Formula  Symmetry  Case  Method  Result  experiment
Nb4CO2N  P4/mmm  -  PBEsol+DMFT  γ 8.488 mJ/(mol K²)  -
TiAuAl  F-43m  -  DFT (r2SCAN)  constant-volume heat capacity at 50 K 15.3 J/(mol K); constant-volume heat capacity at 100 K 38.4 J/(mol K); constant-volume heat capacity at 200 K 61.2 J/(mol K); constant-volume heat capacity at 298 K 68.1 J/(mol K); constant-volume heat capacity at 600 K 73.2 J/(mol K); constant-volume heat capacity at 1000 K 74.1 J/(mol K)  -
SiSe2  I-42d  -  r2SCAN+rVV10  phonon contribution to the entropy (T = 50 K) 13.5 J/(mol K); phonon contribution to the entropy (T = 100 K) 35.7 J/(mol K); phonon contribution to the entropy (T = 200 K) 70.5 J/(mol K); phonon contribution to the entropy (T = 298 K) 95.4 J/(mol K); phonon contribution to the entropy (T = 600 K) 144.3 J/(mol K); phonon contribution to the entropy (T = 1000 K) 181.8 J/(mol K)  SiSe2 (phase not stated): standard entropy = 94.2 J/(mol K) (298 K)
Sr5CaAs4  Immm  -  r2SCAN+rVV10  energy above the hull (EAH) 112 meV atom⁻¹; crystal binding energy relative to isolated atoms 3.67 eV atom⁻¹; DOS(E_F) 0.018 per eV per atom; Sommerfeld parameter γ from the bare DOS at E_F 0.4 mJ/(mol K²); mass density 3.70 g/cm^3  -
Ba4Ir3NbO12  R-3m  -  DFT (r2SCAN)  constant-volume heat capacity at 50 K 92 J/(mol K); constant-volume heat capacity at 100 K 198 J/(mol K); constant-volume heat capacity at 200 K 332 J/(mol K); constant-volume heat capacity at 298 K 400 J/(mol K); constant-volume heat capacity at 600 K 468 J/(mol K); constant-volume heat capacity at 1000 K 488 J/(mol K)  -
Rh2InP (100) surface  Pmmn  3.5 Å film  PBEsol+DMFT  γ 4.092 mJ/(mol K²)  -
RbUBr6  R-3  -  r2SCAN+rVV10  constant-volume heat capacity at 50 K 122.4 J/(mol K); constant-volume heat capacity at 100 K 166.4 J/(mol K); constant-volume heat capacity at 200 K 189.6 J/(mol K); constant-volume heat capacity at 298 K 194.4 J/(mol K); constant-volume heat capacity at 600 K 198.4 J/(mol K); constant-volume heat capacity at 1000 K 199.2 J/(mol K)  -
SrNbO3  R-3m  -  PBEsol+DMFT  γ 4.110 mJ/(mol K²)  -
Ni5S  C2/m  -  PBEsol+DMFT  γ 27.846 mJ/(mol K²)  -
LaMnSi  P4/nmm  on the lattice of LaMnGe  PBEsol+DMFT  γ 39.12 mJ/(mol K²)  -
LiBeN  P21/c  -  DFT (r2SCAN)  constant-volume heat capacity at 50 K 1.2 J/(mol K); constant-volume heat capacity at 100 K 8.4 J/(mol K); constant-volume heat capacity at 200 K 29.1 J/(mol K); constant-volume heat capacity at 298 K 44.1 J/(mol K); constant-volume heat capacity at 600 K 63.9 J/(mol K); constant-volume heat capacity at 1000 K 70.5 J/(mol K)  -
MoP  Pnma  -  DFT (r2SCAN)  lowest optical phonon frequency at Γ (imaginary shown as negative) 164.0 cm-1; mean linear thermal expansivity at room temperature 7.278 ppm/K; Grüneisen constant γ at room temperature 1.700; heat capacity C_p at room temperature 44.62 J/(mol K); entropy (298.15 K) 46.32 J/(mol K)  -
Pd8Cu2Se  Immm  -  DFT (r2SCAN)  energy above the hull (EAH) 59 meV atom⁻¹; crystal binding energy relative to isolated atoms 3.98 eV atom⁻¹; DOS(E_F) 0.59 per eV per atom; Sommerfeld parameter γ from the bare DOS at E_F 15.3 mJ/(mol K²); mass density 10.63 g/cm^3  -
B2AsSb  P-4m2  -  DFT (r2SCAN)  lowest optical phonon frequency at Γ (imaginary shown as negative) 161.2 cm-1; mean linear thermal expansivity at room temperature 4.619 ppm/K; basal-plane linear expansion coefficient α_⊥ at room temperature 4.750 ppm/K; linear thermal expansivity along c at room temperature 4.357 ppm/K; Grüneisen constant γ at room temperature 0.879; heat capacity C_p at room temperature 72.28 J/(mol K)  -
La4Bi3  I-43d  -  PBEsol, harmonic  PBEsol first phonon gap edge ratio (upper/lower, 1 if gapless) 1; PBEsol zero-point energy 15.5 meV atom⁻¹; phonon entropy at 298 K calculated with the PBEsol functional 347.9 J/(mol K)  -
ZrVS3Se  Pm  +0.75% uniaxial strain along [010]  PBEsol+DMFT  γ 28.590 mJ/(mol K²)  -
NbAs  I41md  -  PBEsol+DMFT  γ 0.298 mJ/(mol K²)  Sommerfeld coefficient = 0.09 mJ/(mol K²) (below 7 K, by thermal relaxation calorimetry, on three single crystals together)
BaSbSe2F  P-1  -  r2SCAN+rVV10  constant-volume heat capacity at 50 K 52.0 J/(mol K); constant-volume heat capacity at 100 K 89.5 J/(mol K); constant-volume heat capacity at 200 K 113.0 J/(mol K); constant-volume heat capacity at 298 K 119.0 J/(mol K); constant-volume heat capacity at 600 K 123.5 J/(mol K); constant-volume heat capacity at 1000 K 124.0 J/(mol K)  -
Nb2GaC MAX phase  P63/mmc  -  PBEsol+DMFT  γ 4.556 mJ/(mol K²)  -
FeZr2S4  Cm  -  DFT (r2SCAN)  phonon contribution to the entropy (T = 50 K) 12.6 J/(mol K); phonon contribution to the entropy (T = 100 K) 50.4 J/(mol K); phonon contribution to the entropy (T = 200 K) 128.1 J/(mol K); phonon contribution to the entropy (T = 298 K) 186.9 J/(mol K); phonon contribution to the entropy (T = 600 K) 301.7 J/(mol K); phonon contribution to the entropy (T = 1000 K) 389.2 J/(mol K)  -
Y2SnSe  I41/amd  -  r2SCAN+rVV10, harmonic, at constant volume  C_V(298 K) from r2SCAN harmonic phonons 96.0 J/(mol K)  -
Ti2Pd2Sn  R-3m  -  DFT (r2SCAN)  energy above the hull (EAH) 30 meV atom⁻¹; crystal binding energy relative to isolated atoms 4.74 eV atom⁻¹; DOS(E_F) 0.47 per eV per atom; Sommerfeld parameter γ from the bare DOS at E_F 5.55 mJ/(mol K²); mass density 8.53 g/cm^3; ΔH_f (incl. SOC) -0.571 eV atom⁻¹  -
LaMg2AuGe  I4mm  -  DFT (r2SCAN)  energy above the hull (EAH) 0.0 meV atom⁻¹; crystal binding energy relative to isolated atoms 3.66 eV atom⁻¹; DOS(E_F) 0.30 per eV per atom; Sommerfeld parameter γ from the bare DOS at E_F 3.55 mJ/(mol K²); mass density 6.69 g/cm^3; ΔH_f (incl. SOC) -0.740 eV atom⁻¹  -
Rb2TeSe2  Cmc21  -  r2SCAN+rVV10  constant-volume heat capacity at 50 K 75.5 J/(mol K); constant-volume heat capacity at 100 K 106.0 J/(mol K); constant-volume heat capacity at 200 K 119.0 J/(mol K); constant-volume heat capacity at 298 K 122.0 J/(mol K); constant-volume heat capacity at 600 K 124.0 J/(mol K); constant-volume heat capacity at 1000 K 124.5 J/(mol K)  -